DFT results

r2SCAN+rVV10 predicts that orthorhombic CrBrCl (space group Pmn21) has a site magnetic moment (max.) of 3.41 Bohr magnetons, a net magnetization of 0.00 T and an E(lowest non-FM order) − E(FM) of -1.6 meV per magnetic atom.

r2SCAN meta-GGA predicts that tetragonal YTiGe (space group P4/nmm) has a site magnetic moment (max.) of 0.75 Bohr magnetons, a net magnetization of 0.09 T, a Fermi-level spin polarization magnitude of 35 % and an E(lowest non-FM order) − E(FM) of 38 meV per magnetic atom.

DFT (PBE) predicts that monoclinic Ag2CuMnO4 (space group C2) has a site magnetic moment (max.) of 2.29 Bohr magnetons, a net magnetization of 0.23 T and an E(lowest non-FM order) − E(FM) of 65 meV per magnetic atom.

r2SCAN meta-GGA gives GdFe6Al6 (space group Immm) a site magnetic moment (max.) of 7.23 Bohr magnetons, a net magnetization of 0.33 T, a Fermi-level spin polarization magnitude of 0.0 % and an E(lowest non-FM order) − E(FM) of -35 meV per magnetic atom. In the lab, Gd(Fe0.50Al0.50)12 (alloy, ThMn12 type, I4/mmm) shows a saturation moment per atom of 0.162 μB (300 K, magnetization).

PBE+U predicts that orthorhombic ZnVO3 (space group Cmcm) (remark: the magnetic order is undecided) has a site magnetic moment (max.) of 0.73 Bohr magnetons, a net magnetization of 0.16 T and an E(lowest non-FM order) − E(FM) of 0.0 meV per magnetic atom.

r2SCAN+U predicts that FeV2SbO8 (space group Cmmm) has a site magnetic moment (max.) of 3.99 Bohr magnetons, a net magnetization of 0.00 T and an E(lowest non-FM order) − E(FM) of -34.3 meV per magnetic atom.

DFT (PBE) gives cubic CeRh2In (space group Fm-3m) a site magnetic moment (max.) of 0.30 Bohr magnetons, a net magnetization of 0.06 T, a Fermi-level spin polarization magnitude of 31 % and an E(lowest non-FM order) − E(FM) of 2 meV per magnetic atom.

r2SCAN+U predicts that orthorhombic Sr2Co2O5 (space group Pbam) has a site magnetic moment (max.) of 2.76 Bohr magnetons and a net magnetization of 0.00 T. When SrCoO2.5 (Ima2) is measured, the ordered moment is 3.12 μB (for Co, give or take 0.13, the larger of two, on the octahedral site, at 10 K, by neutron diffraction, on a powder).

r2SCAN+rVV10 gives Tl3W2Br9 (space group P-3m1) a site magnetic moment (max.) of 1.80 Bohr magnetons, a net magnetization of 0.00 T and an E(lowest non-FM order) − E(FM) of -87.4 meV per magnetic atom.

r2SCAN meta-GGA predicts that cubic Li8NS (space group Pm-3m) (remark: the magnetic order is undecided) has a site magnetic moment (max.) of 0.18 Bohr magnetons, a net magnetization of 0.15 T and a Fermi-level spin polarization magnitude of 3 %.

r2SCAN+U predicts that TiF2 (space group P-31m) has a site magnetic moment (max.) of 1.44 Bohr magnetons.

r2SCAN+U gives tetragonal FeClF2 (space group I41/amd) a site magnetic moment (max.) of 3.99 Bohr magnetons, a net magnetization of 0.00 T and an E(lowest non-FM order) − E(FM) of -102 meV per magnetic atom.

r2SCAN meta-GGA predicts that orthorhombic Cr3BC (space group Cmcm) has a site magnetic moment (max.) of 1.04 Bohr magnetons, a net magnetization of 0.00 T, a Fermi-level spin polarization magnitude of 0.0 % and an E(lowest non-FM order) − E(FM) of -34 meV per magnetic atom.

r2SCAN+rVV10 predicts that MnTh2S5 (space group C2/c) has a site magnetic moment (max.) of 4.22 Bohr magnetons, a net magnetization of 0.00 T and an E(lowest non-FM order) − E(FM) of -69 meV per magnetic atom.

r2SCAN+rVV10 gives CuCl2·2H2O (space group Pmna) a site magnetic moment (max.) of 0.68 Bohr magnetons, a net magnetization of 0.00 T and an E(lowest non-FM order) − E(FM) of -1 meV per magnetic atom.

r2SCAN+U+rVV10 predicts that orthorhombic VO (space group Cmc21) has a site magnetic moment (max.) of 2.15 Bohr magnetons.

DFT (PBE) predicts that orthorhombic Ce3Ga11 (space group Immm) has a site magnetic moment (max.) of 0.85 Bohr magnetons, a net magnetization of 0.11 T, a Fermi-level spin polarization magnitude of 71 % and an E(lowest non-FM order) − E(FM) of 0.0 meV per magnetic atom.

r2SCAN meta-GGA predicts that GdAu2In7 (space group I4/mmm) has a site magnetic moment (max.) of 7.12 Bohr magnetons, a net magnetization of 0.34 T, a Fermi-level spin polarization magnitude of 2 % and an E(lowest non-FM order) − E(FM) of -12 meV per magnetic atom.

r2SCAN meta-GGA gives hexagonal Nb2Co3Ga (space group P63/mmc) a site magnetic moment (max.) of 1.90 Bohr magnetons, a net magnetization of 0.91 T, a Fermi-level spin polarization magnitude of 10 % and an E(lowest non-FM order) − E(FM) of 36 meV per magnetic atom.

r2SCAN meta-GGA gives rhombohedral MnTcBr6 (space group R3) (remark: the magnetic order is undecided) a site magnetic moment (max.) of 4.44 Bohr magnetons, a net magnetization of 0.10 T and an E(lowest non-FM order) − E(FM) of -25 meV per magnetic atom.

r2SCAN meta-GGA predicts that monoclinic TlV(SO4)2 (space group C2/m) (remark: the magnetic order is undecided) has a site magnetic moment (max.) of 1.55 Bohr magnetons, a net magnetization of 0.13 T and an E(lowest non-FM order) − E(FM) of 0.0 meV per magnetic atom.

r2SCAN meta-GGA predicts that rhombohedral MoCo3 (space group R-3m) has a site magnetic moment (max.) of 1.27 Bohr magnetons, a net magnetization of 0.00 T, a Fermi-level spin polarization magnitude of 0.0 % and an E(lowest non-FM order) − E(FM) of -15 meV per magnetic atom.

DFT (PBE) predicts that orthorhombic Mn2Fe7Co8B2 (space group Cmmm) has a site magnetic moment (max.) of 2.83 Bohr magnetons, a net magnetization of 2.08 T, a Fermi-level spin polarization magnitude of 38 % and an E(lowest non-FM order) − E(FM) of 37 meV per magnetic atom.

r2SCAN+U predicts that orthorhombic FeOCl (space group Pca21) has a site magnetic moment (max.) of 3.74 Bohr magnetons, a net magnetization of 0.00 T and an E(lowest non-FM order) − E(FM) of -191.9 meV per magnetic atom.